Calculated properties

Ca5Au2Ge (I4/mcm) was studied in DFT (r2SCAN), where its E_f equals -0.7 eV atom⁻¹.
TiAuZn2 (Fm-3m, #225) was studied in DFT (r2SCAN), where its E_f equals -0.2 eV atom⁻¹.
ordered BeSe0.5S0.5 (P-4m2, #115) was studied in DFT (r2SCAN), where its E_f equals -1.1 eV atom⁻¹.
Within DFT (r2SCAN), YHfRu2 (P4/mmm, #123) is found to have an E_f of -0.6 eV atom⁻¹.
Ba2AsVN4 (P4mm, #99) was studied in DFT (r2SCAN) (remark: doubtful: it includes the strain energy of another functional's geometry), where its E_f equals -0.7 eV atom⁻¹.
Within DFT (PBEsol), Rb2HfBr4I2 (C2/m, #12) is found to have an E_f of -1.7 eV atom⁻¹.
Ta7Ag6 (R-3m, #166) was studied in optB88-vdW (remark: doubtful: it includes the strain energy of another functional's geometry), where its E_f equals 0.5 eV atom⁻¹.
CuAl3As2Te2 (P-4m2) was studied in DFT (r2SCAN), where its E_f equals -0.5 eV atom⁻¹.
monoclinic zinc tungsten oxide was studied in BEEF-vdW, with its ensemble's spread, where its E_f equals -1.9 eV atom⁻¹. Experiment gives it a formation enthalpy of -1231 kJ/mol (298 K, Kubaschewski's thermochemical tables).
Within DFT (r2SCAN), olivine-type calcium thiosilicate is found to have an E_f of -1.8 eV atom⁻¹.
Within r2SCAN+rVV10, YScSe3 (Pnma, #62) is found to have an E_f of -2.1 eV atom⁻¹.
MgHf3N4 (Cmmm, #65) was studied in DFT (r2SCAN), where its E_f equals -1.8 eV atom⁻¹.